RaCo2P2 (space group I4/mmm) by r2SCAN -> spontaneous magnetization 0.14 T, spin polarization at E_F 41 %
BaCu(CO3)2 (space group P-1) by r2SCAN+U -> n(Ba 5p) per atom summed over filled states 6.0, mean energy of the filled barium 5p states measured from the valence band edge -10.59 eV, n(Cu 3d) per atom summed over filled states 9.2, mean energy of the filled copper 3d states measured from the valence band edge -3.36 eV, n(C 2p) per atom summed over filled states 1.4, mean energy of the filled carbon 2p states measured from the valence band edge -6.08 eV
MgAl2Se4 (space group I-4) by r2SCAN+rVV10 -> G-modulus 21 GPa, elastic modulus (E) 55 GPa
double perovskite strontium aluminum niobate, Ge-on-Al substitution, 1 in 4 by optB88-vdW -> substitution energy 5.7 eV
La3Co4Si2B2Br (space group I-4m2) by PBEsol -> G-modulus 38 GPa, elastic modulus (E) 102 GPa
Au14SbAs (space group Amm2) by r2SCAN -> DOS at E_F with SOC 0.28 per eV per atom
Ru5Ir3 (space group Pmm2) by r2SCAN -> NN Ru–Ru separation 2.64 Å, nearest-neighbour bond length d(Ru–Ir) 2.66 Å, NN Ir–Ir separation 2.67 Å
silver antimony selenide (AgSbSe2) (space group Cm) by r2SCAN+rVV10 -> interband contribution to ε_2 at 0.5 eV 25, interband contribution to ε_2 at 0.75 eV 30, interband contribution to ε_2 at 1 eV 37, interband contribution to ε_2 at 1.25 eV 34, interband contribution to ε_2 at 1.5 eV 30, interband contribution to ε_2 at 2 eV 18
Ba3CaPb2O6 (space group P-3m1) by r2SCAN -> hole effective mass in the ab plane 2.8 m_0, hole effective mass along the c axis 11 m_0
wolframite nickel tungstate, -2% biaxial strain in the (001) plane by PBEsol+U (remark: not the ground state) -> largest on-site spin moment 1.764 μ_B [experiment: NiWO4 (P2/c): ordered moment = 2.25 μB (for Ni, by neutron diffraction, on a single crystal)]
RaMnO2 (space group P3121) by r2SCAN+U -> m_e* in the ab plane 0.51 m_0, electron m* (∥ c) 0.54 m_0
UPt2In (space group Fm-3m) by PBEsol (remark: not the ground state; without LO-TO splitting) -> highest Γ-point phonon frequency 133 cm-1
SnSbS2Br (space group P21/m) by r2SCAN+rVV10 -> convex hull distance ΔE_hull 77 meV per atom, crystal binding energy relative to isolated atoms 3.22 eV/atom, crystal density 4.23 g/cc, formation energy per atom including spin-orbit coupling -0.432 eV/atom
V3B2 (space group P4/mbm) by r2SCAN -> interband contribution to ε_2 at 0.5 eV 50, interband contribution to ε_2 at 0.75 eV 48, interband contribution to ε_2 at 1 eV 42, interband contribution to ε_2 at 1.25 eV 34, interband contribution to ε_2 at 1.5 eV 28, interband contribution to ε_2 at 2 eV 23
a-Ge10As31Se59 by r2SCAN+rVV10 (remark: a learned potential made the glass) -> mass per unit volume 4.397 g/cc, elastic modulus (E) 16.010 GPa, average coordination number 2.510, average bond distance 2.418 Å, formation energy per atom (E_form) -0.085 eV/atom
KLiTiS3 (space group C2/c) by r2SCAN -> convex hull distance ΔE_hull 0.0 meV per atom, crystal binding energy relative to isolated atoms 4.24 eV/atom, crystal density 2.38 g/cc